Computed values

| Compound | Space group | Case | lab value | Functional | Remark | Result |
|---|---|---|---|---|---|---|
| Ba₂AuGa₃ | Fmmm | - | - | DFT (r2SCAN) | - | DOS at the Fermi level 0.57 per eV per atom |
| CsOsHCl₆ | P1̄ | - | - | r²SCAN+rVV10 | - | energy separation to the next valence band of the same spin 0.42 eV |
| AgUF₆ | P4₂/mcm | - | - | r²SCAN+U | - | absolute value of the spin moment μ_S at the U site (SOC included) 0.82 Bohr magnetons |
| C₉H₁₁AlO₂S | P1̄ | - | - | r²SCAN+rVV10 | - | average Bader volume per Al atom 4.5 Å^3; average Bader volume per H atom 7.0 Å^3; average Bader volume per C atom 11.9 Å^3; average Bader volume per O atom 16.5 Å^3; average Bader volume per S atom 24.5 Å^3 |
| hP12-tungsten diboride | - | - | a = 2.983, c = 13.879 Å (X-ray diffraction) | SCAN | - | lattice parameter along the a axis 2.994 Å; c-axis length 13.976 Å |
| SrSnOTe | Pnma | - | - | r²SCAN + SOC | - | thermoelectric power of the undoped crystal at 600 K 44 uV/K; thermoelectric power of the undoped crystal at 900 K 29 uV/K |
| BaYNiS₃ | Cmcm | - | - | DFT (r2SCAN) | - | intraband plasma frequency 1.12 eV; rms Fermi velocity ⟨v_F²⟩^(1/2) 2.22 ×10⁵ m/s; ρ_0λ product 92.9 ×10⁻¹⁶ Ω m²; smallest principal plasma frequency 0.03 eV; largest principal plasma frequency 1.93 eV; resistivity–mean free path product along the best axis 31.2 ×10⁻¹⁶ Ω m² |
| Sb4SiTe7 | P-3m1 | holes | - | r²SCAN + SOC | The undoped crystal's own electrons and holes change the coefficient by 10 μV/K or more up to 10¹⁸ per cm³ at 300 K, up to 10¹⁹ at 600 K and up to 10²⁰ at 900 K, and the second set's often at heavier doping and lower temperature too. Those values hang on the gap, and on giving electrons and holes the same relaxation time. r2SCAN usually makes a gap too narrow. HSE06 gives these bands a gap of 0.08 eV | thermopower at 600 K for a doping level of 1e+19 cm⁻³ 168 uV/K; thermopower at 600 K for a doping level of 1e+20 cm⁻³ 172 uV/K |
| Ag₃Au₃Sn₂ | C2/m | - | - | DFT (r2SCAN) | - | bulk resistivity times mean free path along the axis where the product is largest 12.8 ×10⁻¹⁶ Ω m² |
| Ba₂NiP₂ | C2/m | - | - | r²SCAN+rVV10 | - | bulk resistivity times mean free path along the axis where the product is largest 110 ×10⁻¹⁶ Ω m² |
| Cr₄GeS₈ | F4̄3m | at 300 kelvin | - | DFT (r2SCAN) | - | 50% thermal conductivity accumulation frequency at 100 nm grain size 77 cm^-1; 90% thermal conductivity accumulation frequency at 100 nm grain size 160 cm^-1 |
| O1-nickel dioxide | - | Ni 2p3/2 core electrons | - | r²SCAN+U | - | core-level-to-VBM binding energy difference 857.59 eV |
| trichromium silicide (Cr₃Si) | Pm3̄n | - | - | DFT (r2SCAN) | - | intraband plasma frequency 4.21 eV; rms Fermi velocity ⟨v_F²⟩^(1/2) 3.66 ×10⁵ m/s; ρ_0λ product 10.2 ×10⁻¹⁶ Ω m² |
| kesterite-type Ag₂ZnGeSe₄ | - | n-type carriers | - | r²SCAN + SOC | The undoped crystal's own electrons and holes change the coefficient by 10 μV/K or more up to 10¹⁸ per cm³ at 900 K, and the second set's often at heavier doping and lower temperature too. Those values hang on the gap, and on giving electrons and holes the same relaxation time. r2SCAN usually makes a gap too narrow. HSE06 gives these bands a gap of 1.23 eV | thermopower at 600 K for a doping level of 1e+18 cm⁻³ -295 uV/K; thermopower at 600 K for a doping level of 1e+19 cm⁻³ -129 uV/K; thermopower at 600 K for a doping level of 1e+20 cm⁻³ -48 uV/K |
| rhombohedral cesium germanium bromide | - | free holes | - | r²SCAN + SOC | - | maximum S²σ/τ at 900 K for abs(S) ≥ 100 μV/K 7.4 ×10¹⁰ W/(m K² s) |
| La₂NiRhBi₄ | P4̄m2 | - | - | r²SCAN+rVV10 | - | lanthanum 5d density of states at the Fermi energy per eV per lanthanum atom 0.62; lanthanum 4f density of states at the Fermi energy per eV per lanthanum atom 0.10; nickel 3d density of states at the Fermi energy per eV per nickel atom 1.13; rhodium 4d density of states at the Fermi energy per eV per rhodium atom 1.10; bismuth 6s density of states at the Fermi energy per eV per bismuth atom 0.026; bismuth 6p density of states at the Fermi energy per eV per bismuth atom 0.47 |
| Sr₂Pt(OH)₈ | P2₁/c | - | - | DFT (r2SCAN) | - | elastic constant C46 2.5 GPa |
| La₂Ru₃Al | P6₃/mmc | - | - | r²SCAN + SOC | - | total spin magnetisation (μ₀M_spin) 0.20 T |
| SnO₂ (110) on Ba₂ZnAs₂ (010) | - | - | - | r²SCAN+rVV10 | - | separation work 1.41 J m-2; shortest interatomic distance across the interface 2.76 Å; interfacial dipole energy 2.90 eV |
| MoGa₄(110) slab | Im3̄m | terminated by 2 Ga, with MoGa₂ beneath | - | DFT (r2SCAN) | - | WF 3.42 eV |
| Ag₄TeSe₂S₃ | C2/m | - | - | PET-OMat-S (machine-learned potential) | - | Voigt–Reuss–Hill shear modulus 19.11 GPa; Young's modulus (Voigt–Reuss–Hill average) 52.29 GPa; maximum phonon frequency at Γ (simulation cell) 223.3 cm^-1; Poisson's ratio ν_H in the Hill approximation 0.368; polycrystalline longitudinal elastic wave velocity v_l 3.747 km s⁻¹; aggregate shear-wave velocity V_S 1.712 km s⁻¹ |
| Cu₃Au (111) on Sc₂O₂S (0001) | - | - | - | r²SCAN+rVV10 | this method failed a lab check: work of separation | separation work 0.75 J m-2 |
| ZrTiPd | P4/nmm | (001) in-plane biaxial strain of -1.6% | - | DFT (r2SCAN) | - | volume 17.9 Å^3/atom |
| VCrGe | Pnma | - | - | DFT (r2SCAN) | - | intraband plasma frequency 2.71 eV; rms Fermi velocity ⟨v_F²⟩^(1/2) 3.31 ×10⁵ m/s; ρ_0λ product 23.5 ×10⁻¹⁶ Ω m²; smallest principal plasma frequency 1.92 eV; largest principal plasma frequency 3.09 eV; resistivity–mean free path product along the best axis 18.3 ×10⁻¹⁶ Ω m² |
| monoclinic copper oxyselenite | - | - | - | DFT (r2SCAN) | - | elastic constant C11 122 GPa; elastic constant C12 47.7 GPa; elastic constant C13 45.3 GPa; elastic constant C22 108 GPa; elastic constant C23 30.1 GPa; elastic constant C33 79.7 GPa |
| Rb₂Au₂SnS₄ | P1̄ | - | - | r²SCAN+rVV10 | - | volume 28.2 Å^3/atom |
| HgIn₂SnBr₄ | C2/m | - | - | r²SCAN+rVV10 | - | average Hg Bader charge -0.07 e; average In Bader charge 0.74 e; average Sn Bader charge 1.18 e; average Br Bader charge -0.65 e |
| magnesium aluminate (MgAl₂O₄) | R3m | - | - | DFT (r2SCAN) | - | calculated direct band gap 5.49 eV |
| Sr₉Cu₂Zn₄O₁₄ | C2/m | Cu vacancy | - | r²SCAN with HSE06 band edges | - | number of unpaired electrons per defect of charge +1 0.00; number of unpaired electrons per defect of charge 0 1; number of unpaired electrons per defect of charge -1 0.00 |
| Sr₃Pd₃Zn₈ | Immm | - | - | DFT (r2SCAN) | - | optical dielectric constant (real part, 633 nm) -9.9; imaginary part of the dielectric function at 633 nm 14 |
| MgHgO₂(001) slab | C2/c | film 8.0 angstroms in thickness | - | DFT (r2SCAN) | - | valence band maximum below the vacuum level 5.97 eV |
| Heusler ScNi₂Ga | - | - | - | DFT (r2SCAN) | - | λ 0.45; Σλ_ν/λ for the three lowest phonon branches (ν = 1–3) 63 %; SC transition temperature (Tc) 0.50 K; superconducting critical temperature T_c (anisotropic calculation) 0.54 K; superconducting transition temperature from the McMillan formula 0.58 K; Tc (Allen-Dynes) 0.59 K |